In the lab, CaMgSiO4 (Pnma) shows a volume of 12.20 Å³/atom (diffraction). According to r²SCAN, monticellite (calcium magnesium orthosilicate) has a volume of 12.1 Å3/atom.
As measured, unstrained GaAs (F-43m) has a volume of 22.59 Å³/atom (diffraction). At the GFN1-xTB (tight binding) level, zinc-blende gallium(III) arsenide (-1% uniaxial deformation along [110]) shows a volume of 24.0 Å3/atom.
Experimentally, Li2ZnGe (low-temperature β, Li2ZnSi type, P-3m1) has a density of 3.77 g/cm³ (X-ray density, X-ray diffraction). According to r²SCAN, Li2ZnGe [P63/mmc] has a D_calc of 3.90 g cm⁻³, an energy relative to competing phases of -41 meV atom⁻¹, a cohesive energy Ec of 2.51 eV per atom and a density of states at the Fermi energy of 0.08 per eV per atom.
At the r²SCAN level, Mg2Zr2S5 [P-3m1] shows a width of the spectral range with hyperbolic behavior of 0.27 eV, a CIELAB chroma C*ab of 12, a CIE L* of 50, a CIELAB red–green component of -1, a b* color value (+ yellow, − blue) of -12 and a minimum plasma energy over polarizations of 1.01 eV.
According to PET-OMAD-S (machine-learned potential), LiMg7 [P-6m2, #187] has a volume of 21.9 Å3/atom.
At the r2SCAN+rVV10 level, Sr3OI3Br [P-1] shows a volume of 34.2 Å3/atom.
According to r2SCAN+rVV10, Ca2AuSb [Fm-3m] (no spin) has a shear modulus G of 31 GPa and a Young's modulus of 77 GPa.
At the r2SCAN+rVV10, from the optical spectrum level, CaAuZn [Pnma] shows a plasma frequency of the Drude term of 5.00 eV.
According to r2SCAN+rVV10, YGeI [P-3m1] has a width of the spectral range with hyperbolic behavior of 0.38 eV, a CIELAB chroma C*ab of 13, a CIE L* of 69, a CIELAB red–green component of 1, a b* color value (+ yellow, − blue) of 13 and a minimum plasma energy over polarizations of 0.50 eV.
According to r²SCAN, Na2PtHgBi2 [I-42d, #122] has a ΔHf of -0.31 eV per atom.
According to r²SCAN, KNaSiF6 [P312] has an energy relative to competing phases of 23 meV atom⁻¹.
In experiments on Na (bcc, Im-3m) at ambient pressure, the band gap is 0 eV (a metal, no gap). According to r²SCAN, body-centered cubic sodium (2 GPa) has a calculated electronic band gap of 0.00 eV.